Simulation summary

With r2SCAN meta-GGA, we obtain for BaZnBe₂(BO₃)₂F₂ in P-3, trigonal (for T = 600 K) a median free path (heat carriers) of 3.9 nm, a median speed (heat carriers) of 2.9 km/s and a median lifetime (heat carriers) of 1.9 ps.

Calculations on RbCoO₂ in I-42d, tetragonal with r2SCAN+U yield a distance to the next valence band of its spin of 0.68 eV.

Calculations on PbFBr in P4/nmm with r2SCAN+rVV10 yield a bulk modulus of 49 GPa.

Calculations on SrInGe in P6₃/mmc, hexagonal with r2SCAN meta-GGA yield a bulk modulus of 42 GPa.

Calculations on the ScMo₂Al₄(112) surface in I4/mmm, tetragonal with r2SCAN meta-GGA yield a surface energy of 1.99 J/m².

With r2SCAN+rVV10, we obtain for a film of ZrPtGe(100) on tetragonal BaTiO₃(100) (remark: this method failed a lab check: work of separation) a work of separation of 3.43 J/m².

With r2SCAN+U and HSE06, we obtain for Mg₃Co₂O₇ in Cmc2₁, orthorhombic a static dielectric constant of 16.5.

Calculations on In₂AsP(001) covered by Hf₂Ga with r2SCAN meta-GGA yield an interface energy of -0.01 J/m².

With r2SCAN meta-GGA, we obtain for La₃AuIn₃Ge₂ in P-62m, hexagonal a states at the Fermi level of 0.58 per eV per atom.

Calculations on Si-site Al adjacent to Si-site Mg in β-Si₃N₄ with HSE06 hybrid DFT yield a binding energy (positive if they attract) (Al_Si(0) + Mg_Si(0) → Al_Si–Mg_Si(0)) of 0.47 eV, a binding energy (positive if they attract) (Al_Si(0) + Mg_Si(-1) → Al_Si–Mg_Si(-1)) of 0.48 eV, a binding energy (positive if they attract) (Al_Si(-1) + Mg_Si(-1) → Al_Si–Mg_Si(-2)) of -0.30 eV and a binding energy (positive if they attract) (Al_Si(-1) + Mg_Si(-2) → Al_Si–Mg_Si(-3)) of -1.45 eV.

Calculations on BaZn₃In₂O₇ in P6₃mc, hexagonal with r2SCAN meta-GGA yield a quadrupole coupling size (Zn) of 12.3 MHz and a highest NQR line (Zn) of 3.29 MHz.

Calculations on TlTaS₃ in Pnma, orthorhombic (geometry optimized with r2SCAN) with B3LYP yield a calculated least direct gap of 1.58 eV. When it is measured, the optical gap is 0.78 eV (at an unstated temperature).

With r2SCAN with HSE06 band edges, we obtain for interstitial Cu in PtS in P42/mmc (in the growth that favours it most) a formation energy with Fermi level at valence band top (charge +1) of 0.40 eV and a formation energy with Fermi level at valence band top (charge 0) of 2.03 eV.

Calculations on Ba2Zn3Sb2O2 in I4/mmm with HSE06 hybrid DFT yield a calculated band gap of 0.31 eV.

With r2SCAN meta-GGA, we obtain for Ca9Mn2N8 in Cm a shear modulus of 37.6 GPa, a Young's modulus of 93.9 GPa, a Poisson ratio of 0.25, a density of 3.01 g/cm³, a hydrostatic bulk modulus of 54.2 GPa and a universal anisotropy index of 1.4.

Calculations on YScCTe in P-6m2 (on the lattice of YScCSe) with r2SCAN meta-GGA (remark: doubtful) yield a resistivity from phonons at 300 K (along c) of 117.5 μΩ cm.